DFT results

orthorhombic BaCaCdAg (Amm2)
functional: WC
electronic DOS in a window of about ±0.2 eV centered on the Fermi energy: 0.783 states/eV per atom
mean Fermi velocity ⟨vF⟩: 3.975 10⁵ m/s

orthorhombic CaAg4Al (Cmmm)
functional: DFT (r2SCAN)
B0: 78 GPa

palmierite-type strontium orthovanadate, under uniaxial strain of +1.5% in the [1-100] direction, other dimensions fixed
functional: MS0
calculated Eg^dir: 4.282 eV
observed: unstrained Sr3V2O8 (R-3m): optical gap = 3.75 eV (powder, diffuse reflectance edge)

MgTaNi2 (P4/mmm)
functional: SevenNet-l3i5 (machine-learned potential)
wavenumber of the lowest-lying optical phonon at the Brillouin zone centre (negative if imaginary): 128.7 1/cm

rhombohedral SrLaAsSe (R3m), Se monovacancy (VSe)
functional: r²SCAN+rVV10 with HSE06 band edges
remark: further charges may be stable
unpaired electron number in the q = +2 state: 0.00
unpaired electron number in the q = +1 state: 1

orthorhombic In5AlAs6 (Pmm2)
functional: DFT (r2SCAN)
wavenumber of the lowest-lying optical phonon at the Brillouin zone centre (negative if imaginary): 42.22 1/cm
direction-averaged lattice contribution to the thermal conductivity at 300 K: 15.00 W/m·K
isotopically pure lattice thermal conductivity κ_pure at 300 K, averaged over x, y and z: 15.02 W/m·K

monoclinic Ga2O3 (100)/InN (11-20) heterojunction
functional: r²SCAN+rVV10 with HSE06 band edges
Ev(Ga2O3) - Ev(InN): -1.85 eV
Ec(Ga2O3) - Ec(InN): 1.64 eV
observed: the interface of Ga2O3 with InN: valence band offset = 0.55 eV (InN's edge is the higher, InN film on beta-Ga2O3, some interfacial oxygen likely, XPS), conduction band offset = 3.35 eV (Ga2O3's edge is the higher, InN film on beta-Ga2O3, derived from valence offset with InN gap taken as 0.7 eV, XPS and REELS gap)

tetragonal MgBeGe2P4 (I-4), under biaxial strain of -2.4% in the (001) plane
functional: DFT (PBEsol)
remark: doubtful
static εr: 12.6

orthorhombic dimanganese nitride (Mn2N) (Pnnm), +2% biaxial strain in (001), no Poisson relaxation
functional: PBEsol+DMFT
largest lasting magnetic moment of any d shell in the paramagnetic regime: 3.153 μ_B
largest instantaneous d-shell magnetic moment: 3.457 μ_B

monoclinic arsenic(V) chloride (AsCl5) (P2_1/c)
functional: rVV10
volume: 25.9 Å3/atom

NiAs-type titanium(II) selenide
functional: DFT (r2SCAN)
B0: 80 GPa

trigonal Ba3Sc2PuO9 (P-3m1)
functional: r²SCAN+U
magnitude of ms(Pu) with SOC: 1.96 μ_B
spin contribution to the total magnetic moment with SOC: 1.94 μB per formula unit

orthorhombic Ni2Rh (Cmcm)
functional: DFT (r2SCAN)
remark: metallic, and in good metals electrons carry most of the heat
ratio of bulk to shear moduli (K/G): 2.14
speed of longitudinal sound waves: 6.00 km/s
speed of sound (transverse waves): 3.22 km/s
Debye sound velocity vD: 3.59 km/s
θD: 469 K
minimum lattice thermal conductivity: 1.3 W/m·K

F-43m ZnTe(110) on F-43m GaSb(110)
functional: r²SCAN+rVV10 with HSE06 band edges
remark: this method missed its lab check
Ec(ZnTe) - Ec(GaSb): 0.65 eV
observed: the interface of GaSb with ZnTe: conduction band offset = 1.25 eV (in size, crystalline ZnTe on GaSb(110), photoemission)

MgCoNi14 (Amm2)
functional: DFT (r2SCAN)
absolute value of eQV_zz/h at the cobalt nucleus: 33.2 MHz
frequency of the uppermost Co NQR line: 6.99 MHz

brownmillerite-type C2A
functional: hybrid DFT (HSE06)
calculated energy gap: 5.30 eV

tetragonal holmium oxide telluride (Ho2O2Te) (I4/mmm), (100) facet, against: TiO2
functional: r²SCAN+rVV10
remark: 4f levels left out
depth of the valence band maximum below the vacuum level in semilocal DFT: 4.14 eV
surface EA (semi-local DFT): 2.79 eV

rutile HfO2 (P42/mnm), Ta on Hf's site
functional: r²SCAN with HSE06 band edges
PL band width W(300 K) for hole capture by the 0 state: 0.73 eV

hexagonal Nb4GaSiC2 (P-6m2)
functional: DFT (r2SCAN)
silicon 3p occupation number per atom: 2.7
silicon 3p band centre (filled states only, Fermi level at zero): -3.28 eV
carbon 2p occupation number per atom: 3.1
carbon 2p band centre (filled states only, Fermi level at zero): -4.62 eV

monoclinic La2Ru2Ge2B (C2/m)
functional: DFT (r2SCAN)
Vzz at the B nucleus: -1.88 ×10²¹ V/m²
asymmetry parameter of the electric field gradient at B: 0.23
absolute value of eQV_zz/h at the boron nucleus: 1.84 MHz
frequency of the uppermost B NQR line: 0.930 MHz

tetragonal YIr2P2 (P4/nmm), (100) facet, d_slab = 8.2 Å
functional: DFT (PBEsol)
electronic DOS in a window of about ±0.2 eV centered on the Fermi energy: 0.495 states/eV per atom

orthorhombic ZrMoN2 (Pnma), (101) facet
functional: DFT (r2SCAN)
work function Φ: 3.51 eV

orthorhombic MgY2In (Immm)
functional: DFT (PBEsol)
volume: 25.6 Å3/atom

Pb3SnTe4 (P4/mmm), Pb 4f core level, reference: lead, in space group 225
functional: DFT (r2SCAN)
EB measured from E_VBM: 137.50 eV
ΔBE: 0.60 eV
initial-state contribution to the core-level shift: 0.11 eV
final-state contribution to the core-level shift: 0.50 eV

monoclinic AgAuCl6 (C2/m)
functional: r²SCAN+rVV10
Vzz at the Ag nucleus: 17.7 ×10²¹ V/m²

La2YPd4Sn3 (P-4m2)
functional: DFT (r2SCAN)
Re εr at 633 nm wavelength: -2.0
ε″(633 nm): 12

orthorhombic La2HfO5 (Pnma), temperature: 300
functional: Boltzmann equation in the hybrid HSE06
HSE06 lattice thermal conductivity κ_lat at 300 K, averaged over x, y and z: 5.09 W/m·K
phonon thermal conductivity κph in the direction where it is lowest, from the Boltzmann equation with HSE06 at 300 K: 3.68 W/m·K
ratio of maximum to minimum directional lattice thermal conductivity at 300 K from the Boltzmann transport equation with HSE06: 2.13
mean relative phonon linewidth at 300 K (HSE06): 2.5 %
κC/(κP + κC) at 300 K (phonon BTE, HSE06): 8.93 %

orthorhombic SrNb2O4 (Pbcm)
functional: r²SCAN+rVV10
volume: 13.3 Å3/atom

Pm-3m FeNi3(100) on Cmcm InI(010)
functional: r²SCAN+rVV10
remark: this method failed a lab check: work of separation
interfacial work of separation: 1.42 J/m^2

tetragonal ditin(II) oxide sulfate (Sn2O(SO4)) (P-42_1c), Mn-on-Sn substitution (MnSn), 8e site (0.01, 0.16, 0.13)
functional: r²SCAN with HSE06 band edges
remark: further charges may be stable
(3+/1+) transition level above the valence band: 0.40 eV
(3+/1+) transition level below the conduction band: 4.19 eV
(1+/0) donor level above the valence band: 1.28 eV
(1+/0) donor level below the conduction band: 3.31 eV
(0/3−) transition level above the valence band: 3.72 eV
(0/3−) transition level below the conduction band: 0.87 eV

tetragonal Rh3V2O10 (P4_2/mnm)
functional: r²SCAN+rVV10
volume: 10.1 Å3/atom

orthorhombic K2AgAs (Cmcm)
functional: hybrid DFT (HSE06)
ΔEf: -0.44 eV per atom